According to r²SCAN, Mn2La3C6 (#176) has an enthalpy of formation of -0.29 eV atom⁻¹.
At the r²SCAN level, InGaSn (Fmmm) shows a product of resistivity and electron mean free path along the least favourable axis of 10.0 ×10⁻¹⁶ Ω m².
At the SCAN+rVV10 level, RuSrBa2O6 (#148) (remark: not the ground state; doubtful: it includes the strain energy of another functional's geometry) shows an enthalpy of formation of -2.47 eV atom⁻¹.
According to r²SCAN, La2PrNdO4Se3 (Amm2) has an energy offset between the first and second valence bands of 0.00 eV.
According to r2SCAN+SOC, Pt at the Mo position (PtMo) (site 2 of 2) in MoN (molybdenum mononitride) (#194) (1/16 substitution) has a density of states N(E) averaged over approximately EF ± 0.4 eV of 0.400 states/eV per atom.
At the HSE level, YScAs2 (R-3m) shows a density of states N(E) averaged over approximately EF ± 0.2 eV of 0.071 states/eV per atom.
At the r2SCAN with spin–orbit coupling level, InAsSe3 (Cmc21) (remark: The undoped crystal's own electrons and holes change the coefficient by 10 μV/K or more up to 10¹⁸ per cm³ at 900 K, and the second set's often at heavier doping and lower temperature too. Those values hang on the gap, and on giving electrons and holes the same relaxation time. r2SCAN usually makes a gap too narrow. HSE06 gives these bands a gap of 1.12 eV) shows a σaa/τ at zero doping and T = 600 K of 0.0020 ×10¹⁸ per Ω m s, a σaa/τ at zero doping and T = 900 K of 0.082 ×10¹⁸ per Ω m s, a σb/τ (undoped, 600 K) of 0.00053 ×10¹⁸ per Ω m s, a σb/τ (undoped, 900 K) of 0.016 ×10¹⁸ per Ω m s, a σcc/τ at zero doping and T = 600 K of 0.00057 ×10¹⁸ per Ω m s and a σcc/τ at zero doping and T = 900 K of 0.021 ×10¹⁸ per Ω m s.
At the r²SCAN level, HfRbF5 (#64) shows a F_vib including zero-point energy at 50 K of 47 meV atom⁻¹, a F_vib including zero-point energy at 100 K of 43 meV atom⁻¹, a F_vib including zero-point energy at 200 K of 28 meV atom⁻¹, a F_vib including zero-point energy at 298 K of 3 meV atom⁻¹, a F_vib including zero-point energy at 600 K of -111 meV atom⁻¹ and a F_vib including zero-point energy at 1000 K of -321 meV atom⁻¹.
At the r2SCAN+rVV10 level, Ag2GeTe4 (I-42m) shows an average interband contribution to Im(ε) in the 800–2500 nm range of 16.
At the WC level, Sn3PbTe4 (#65) shows a calculated band gap of 0.00 eV.
At the r²SCAN level, InCrSc2C (#123) shows a plasma frequency of 3.23 eV, an rms Fermi velocity ⟨v_F²⟩^(1/2) of 4.14 ×10⁵ m/s, a figure of merit ρ0λ of 20.6 ×10⁻¹⁶ Ω m², a lowest Drude plasma frequency of 2.94 eV, a maximum plasma energy ħω_p of 3.36 eV and a resistivity scaling figure of merit ρλ for the best axis of 19.7 ×10⁻¹⁶ Ω m².
At the r2SCAN+U level, MgNiCoF6 (P-31c) shows an average phonon frequency of the Mg atoms of 352 cm^-1, an average phonon frequency of the Ni atoms of 224 cm^-1, an average phonon frequency of the Co atoms of 223 cm^-1 and an average phonon frequency of the F atoms of 313 cm^-1.
According to SCAN+rVV10, SnHf2Pb3O9 (#156) has a calculated maximum gap around the Fermi energy of 3.384 eV and a calculated electronic gap between occupied and empty levels of 3.384 eV.
According to r²SCAN, CuWTi2 (#123) has a calculated energy gap including spin-orbit interaction of 0.00 eV.
According to r2SCAN+rVV10 with HSE06 band edges, a Mg (0001) contact to 1L-MoSe2 (remark: this method failed a lab check: a barrier's change between two contacts, against spectra) has an n-type Schottky barrier of 0.584 eV and a p-type Schottky barrier of 1.221 eV.
According to r²SCAN, Ca4PS2Cl (#139) has an electric field gradient (EFG) Vzz at phosphorus nuclei of -1.83 ×10²¹ V/m², a quadrupole asymmetry parameter for phosphorus of 0.00, an electric field gradient (EFG) Vzz at sulfur nuclei of 0.64 ×10²¹ V/m², a quadrupole asymmetry parameter for sulfur of 0.00, an abs(CQ) for S of 1.08 MHz and a position of the highest-frequency peak in the sulfur NQR spectrum of 0.538 MHz.
At the r²SCAN level, Ni2MgGe2 (#139) shows an ε2^inter(0.5 eV) of 55, an ε2^inter(0.75 eV) of 39, an ε2^inter(1 eV) of 35, an ε2^inter(1.25 eV) of 29, an ε2^inter(1.5 eV) of 19 and an ε2^inter(2 eV) of 12.
According to a hybrid's calculation of manganese's light (HSE06 ΔSCF on r2SCAN+U's structure, scaled to measurement), β-anhydrous magnesium chloride has a Mn²⁺ emission energy of 1.913 eV.
According to HSE, Cs2H3AsSeO8 (#2) has a calculated band gap of 6.08 eV.
At the r²SCAN level, Na4Pd3IrO8 (C2/m) shows a volume per atom of 11.9 Å³ per atom.
At the HSE level, holes trapped by the film itself in GeAsSe glass (atomic ratio Ge:As:Se = 20:30:50) (remark: this method missed its lab check; a learned potential made the glass; only 3 of 6 sites gave a value) shows a σ[ε_vert(+2→+1) − E_VBM] over sites of 0.18 eV.
According to r²SCAN, Sn4AuCu2 (#166) has a color coordinate L* of 91, a color coordinate a* of -2, a yellowness (b*) of 1 and a colour coordinate C* (CIELAB) of 2.
At the r²SCAN level, Sc4Ir7Si6 (Im-3m) shows a maximum phonon energy of 50 meV.
At the r2SCAN+rVV10 level, C14H15BrO3 (#4) shows an electron density-of-states effective mass of 24 m₀, an effective density of states for electrons at T = 300 K of 3e+21 cm⁻³, a splitting between the lowest and second-lowest conduction bands of 0.00 eV, a hole mass of 12 m₀, a hole DOS mass mdh of 9.2 m₀ and a NV (300 K) of 7e+20 cm⁻³.
At the r²SCAN level, Ta2NbO6 (P42/mnm) shows a volume per atom of 11.8 Å³ per atom.
According to r2SCAN+rVV10, RuI2Br (Ama2) has a site-resolved magnetic moment (Ru) of 0.73 Bohr magnetons and a site-resolved magnetic moment (Br) of 0.03 Bohr magnetons.
At the r²SCAN level, EuAu3In3 (Pmmn) shows a Eu-5d N(EF) per eV per Eu atom of 0.40, a Eu-4f N(EF) per eV per Eu atom of 0.55, an Au-5d N(EF) per eV per Au atom of 0.071, an In-5s N(EF) per eV per In atom of 0.082 and an In-5p N(EF) per eV per In atom of 0.37.
According to HSE06+D3, Te2Se (#160) has a magnetic moment of 0.00 μB/atom.
According to r²SCAN, Nb2BC (#38) has an enthalpy of formation of -0.40 eV atom⁻¹.
According to r2SCANh, chalcopyrite silver gallium disulfide (#122) has a calculated smallest valence-to-conduction band separation at the same k-point of 2.26 eV, a calculated energy gap including spin-orbit interaction of 2.25 eV, a mass density of 4.67 g cm⁻³ and a signed distance to the hull of all other phases (positive above) of -77 meV atom⁻¹. Experimentally, it has a band gap of 2.7 eV (chalcopyrite, 298 K), a band gap of 2.55 eV (chalcopyrite) and a density of 4.58 g/cm³.
At the r²SCAN level, ZnFeZr2 (#123) shows a magnetic moment of 0.11 μB/atom.
According to r²SCAN, IrRuHfSi2 (#119) has a lowest zone-center optical phonon frequency (negative if imaginary) of 70.86 cm^-1.